Calculated properties

[r²SCAN] Mg2PdAu3Zn10 intermetallic [Cm]: D(E) averaged from about 0.4 eV below to about 0.4 eV above E_F = 0.271 states/eV per atom
[r2SCAN+rVV10] Cs2ZrIBr5 [I4mm]: mean Bader charge on cesium atoms = 0.86 e, mean Bader charge on zirconium atoms = 2.24 e, mean Bader charge on iodine atoms = -0.61 e, mean Bader charge on bromine atoms = -0.67 e
[r²SCAN] Pt5AlSn intermetallic [P4/mmm]: ε_1 at 633 nm = -4.3, imaginary part of the dielectric function at 633 nm = 28
[r2SCAN+rVV10] BaGeSiS4 [P21/m], at 300 K: size of cubic forces relative to harmonic forces in per cent for classical thermal motion = 17, Γ_4ph as a percentage of Γ_total for heat-carrying phonons = 7, coherences' conductivity κ_C as a percentage of total lattice thermal conductivity = 6
[r²SCAN] MgPt6Sb (magnesium platinum antimonide) [P4/mmm]: CIELAB lightness L* = 84, CIE a* = -5, CIE 1976 b* coordinate = 4, C* value in CIELAB color space = 7
[r2SCAN+rVV10] Mo3Te4(10-11) [R-3] on a Co2Si(100) [Pnma] substrate: interface separation energy = 2.42 J m-2, shortest interfacial contact distance = 2.37 Å, work function difference (Mo3Te4 minus Co2Si) = 1.00 eV
[r²SCAN] ZrIrAl intermetallic [Pnma]: absolute value of the nuclear quadrupole coupling constant of aluminum = 4.96 MHz, highest ν_NQR(Al) = 1.41 MHz
[r2SCAN+rVV10] KNbSe2 [P-6m2]: ΔH_f = -1.19 eV/atom
[HSE06+SOC] Ba2HfZrS6 (barium hafnium zirconium sulfide) [Fm-3m], conduction electrons: peak τ-scaled power factor σS²/τ at 300 K = 14 ×10¹⁰ W/(m K² s), peak τ-scaled power factor σS²/τ at 600 K = 44 ×10¹⁰ W/(m K² s), peak τ-scaled power factor σS²/τ at 900 K = 74 ×10¹⁰ W/(m K² s)
[PBEsol] FeRu3 intermetallic [C2/m] (remark: not the ground state): V/N = 12.7 Å³ per atom
[r²SCAN] K2CaZn2O4 [C2/m]: energy offset between the first and second valence bands = 0.00 eV
[r2SCAN+rVV10] C16H14O2 [P21]: electron density-of-states effective mass = 6.0 m0, N_c at 300 K = 3.6e+20 cm⁻³, E_CB2 − E_CB1 = 0.00 eV, valence-band hole effective mass = 17 m0, m_h* (DOS) = 13 m0, effective density of states at the valence band edge at 300 K = 1.1e+21 cm⁻³
[r²SCAN] SrMg2Au2Ge2 (strontium magnesium gold germanide) [R-3m]: C11 = 150 GPa, C12 = 60.1 GPa, C13 = 26.8 GPa, C33 = 97.1 GPa, C44 = 32.6 GPa, C14 = -7.9 GPa
[HSE06] rock-salt zirconium nitride: C44 = 131.5 GPa, VRH Poisson's ratio = 0.251, longitudinal sound speed in the polycrystalline material = 8.188 km s⁻¹, isotropic aggregate V_S = 4.721 km s⁻¹, elastic Debye temperature θ_D = 684.1 K; vs measured: C44 138 GPa (rock salt), Poisson's ratio 0.25, Debye temperature 515 K (calorimetric, heat capacity)
[HSE06] InTaO3 (indium tantalum oxide) [C2/m], (110)-oriented surface, 12.5 Å film (remark: doubtful: it includes the strain energy of another functional's geometry): surface formation energy = 0.47 J m-2
[HSE06] Ti3AgGa2 intermetallic [P4/mmm] (remark: without LO-TO splitting): top zone-centre optical mode = 265 cm⁻¹
[r²SCAN] Fe4Al3 intermetallic [R-3m], no spin: ΔH_f = 0.07 eV/atom
[r2SCAN0] alpha-cesium perrhenate, at 8 GPa: calculated energy band gap = 6.72 eV
[r2SCAN shifted to the HSE06 gap] NaGeNbO5 [P21/c]: static index of refraction (electronic only) = 1.91, high-frequency dielectric constant ε_∞ = 3.64, 589 nm refractive index = 1.95, long-wavelength refractive-index anisotropy = 0.078, optical birefringence at 589 nm = 0.085, Abbe coefficient = 31
[LDA] indium bismuthide [P4/mmm], at 4 GPa (remark: doubtful): mean magnitude of the group velocity on the Fermi surface = 8.895 10⁵ m/s
[r2SCAN+rVV10] TaSeS [R3m]: ε_2 at 0.5 eV excluding the intraband (Drude) term = 0.00, ε_2 at 0.75 eV excluding the intraband (Drude) term = 1.1, ε_2 at 1 eV excluding the intraband (Drude) term = 1.8, ε_2 at 1.25 eV excluding the intraband (Drude) term = 1.4, ε_2 at 1.5 eV excluding the intraband (Drude) term = 3.7, ε_2 at 2 eV excluding the intraband (Drude) term = 3.6
[r2SCAN+rVV10] RbGaTe2 (rubidium gallium telluride) [I-42d], (110)-oriented surface: surface ionization potential (semilocal DFT) = 4.70 eV, surface semi-local DFT electron affinity (EA) = 3.03 eV
[r²SCAN] Sc2HfGa9 [P4/mmm]: absolute value of the nuclear quadrupole coupling constant of hafnium = 286 MHz, highest ν_NQR(Hf) = 61.2 MHz
[r2SCAN+U] Rb2Pu2Br7 (rubidium plutonium bromide) [Cmmm]: V/N = 37.9 Å³ per atom
[DD-RSH-CAM] BaGaAlTe4 (barium gallium aluminum telluride) [P4/nbm], N at the Te position (NTe) (remark: further charges may be stable): (0/−) acceptor level above the valence band = 0.70 eV, (0/−) acceptor level below the conduction band = 1.30 eV
[r²SCAN] YAu2Sb (yttrium gold antimonide) [I4/mmm]: bulk modulus B = 95 GPa
[r²SCAN] Co2NiCu intermetallic [R-3m]: mean Bader charge on cobalt atoms = 0.08 e, mean Bader charge on nickel atoms = -0.10 e, mean Bader charge on copper atoms = -0.05 e
[r2SCAN+rVV10] Cs3Pr2YSe6 (cesium praseodymium yttrium selenide) [C2/m]: m_h* (∥ a) = 0.61 m0, hole mass along the b-axis = 0.61 m0, m_h* (⊥ ab plane) = 3.6 m0
[HSE06] 4H-silicon carbide, vacancy–Mg complex (VSi–MgSi) (remark: Mg_Si–v_Si(0) can rearrange into a lower defect; Mg_Si–v_Si(-1) can rearrange into a lower defect; the host may rearrange around Mg_Si–v_Si(-1); Mg_Si–v_Si can rearrange into a lower defect): (0/−) acceptor level above the valence band = 1.52 eV, (0/−) acceptor level below the conduction band = 1.62 eV
[r²SCAN] Dy3Co6Sn5 intermetallic [Immm]: Sn 5p electron count per atom (filled states) = 3.0, barycentre of the filled part of the Sn 5p band referenced to the Fermi energy = -3.18 eV
[r²SCAN] SrPdAu11 intermetallic [C2/m]: reflectance at 450 nm = 48 %, reflectance at 550 nm = 56 %, reflectance at 633 nm = 63 %, reflectance at 650 nm = 64 %
[r2SCAN+rVV10] MgGa2Ge2 (magnesium gallium germanide) [P-3m1]: V/N = 19.8 Å³ per atom